## cubic zirconium nitride
PBE results
density of electronic states g(E) within roughly 0.2 eV on either side of the Fermi level: 0.342 states/eV per atom
avg. Fermi velocity vF: 9.987 10⁵ m/s
Drude ħω_p (rms average over x, y and z): 8.720 eV
directionally averaged resistivity–mean free path product: 6.677 10⁻¹⁶ Ω m²
measured: ZrN (Fm-3m): plasma energy 7.35 eV (film, 295 K, Drude-Lorentz fit to published optical spectra)

## TaWRuC (P-6m2)
r²SCAN results
density of electronic states g(E) within roughly 0.2 eV on either side of the Fermi level: 0.541 states/eV per atom

## B11 ZrAg (P4/nmm)
PBEsol results
density of electronic states g(E) within roughly 0.2 eV on either side of the Fermi level: 0.556 states/eV per atom
avg. Fermi velocity vF: 5.026 10⁵ m/s
modulus of rigidity (Hill average): 53.72 GPa
Hill-averaged Young's modulus: 140.5 GPa
second-order elastic constant C11: 163.9 GPa
second-order elastic constant C12: 101.6 GPa

## rock-salt SnAs (Fm-3m), +2% uniaxial strain along [001], other dimensions held
PBEsol results
density of electronic states g(E) within roughly 0.2 eV on either side of the Fermi level: 0.320 states/eV per atom
avg. Fermi velocity vF: 14.73 10⁵ m/s
Drude ħω_p (rms average over x, y and z): 8.791 eV
Drude ħω_p (ab-plane component): 8.871 eV
unscreened plasma frequency along c: 8.628 eV
directionally averaged resistivity–mean free path product: 9.342 10⁻¹⁶ Ω m²

## Pd (palladium), -1% biaxial strain parallel to (001)
r²SCAN results
density of electronic states g(E) within roughly 0.2 eV on either side of the Fermi level: 2.027 states/eV per atom
avg. Fermi velocity vF: 2.945 10⁵ m/s
Drude ħω_p (rms average over x, y and z): 7.359 eV
Drude ħω_p (ab-plane component): 7.368 eV
unscreened plasma frequency along c: 7.342 eV
directionally averaged resistivity–mean free path product: 4.316 10⁻¹⁶ Ω m²
measured: unstrained Pd (Fm-3m): plasma energy 5.46 eV (Drude fit by eye to infrared optical constants)

## hexagonal LiPt (P-6m2)
PW91 results
remark: doubtful
density of electronic states g(E) within roughly 0.2 eV on either side of the Fermi level: 0.297 states/eV per atom

## B2 IrAl (Pm-3m)
LDA results
remark: doubtful
density of electronic states g(E) within roughly 0.2 eV on either side of the Fermi level: 0.277 states/eV per atom

## hexagonal TaN (tantalum nitride) (P-62m)
PBE results
remark: doubtful
density of electronic states g(E) within roughly 0.2 eV on either side of the Fermi level: 0.099 states/eV per atom

## hexagonal Au₂Cu (P6₃/mmc)
LDA results
density of electronic states g(E) within roughly 0.2 eV on either side of the Fermi level: 0.290 states/eV per atom

## orthorhombic HfWO₄ (Cmmm), (100)-oriented surface, 13.5 Å slab
PBEsol results
density of electronic states g(E) within roughly 0.2 eV on either side of the Fermi level: 0.363 states/eV per atom

## trigonal TaWSi (P3m1)
vdW-DF-cx results
density of electronic states g(E) within roughly 0.2 eV on either side of the Fermi level: 0.560 states/eV per atom
avg. Fermi velocity vF: 5.299 10⁵ m/s

## tetragonal BaCuSbF (P4/nmm), (100)-oriented surface, 6.8 Å slab
PBEsol+D3(BJ) results
density of electronic states g(E) within roughly 0.2 eV on either side of the Fermi level: 0.599 states/eV per atom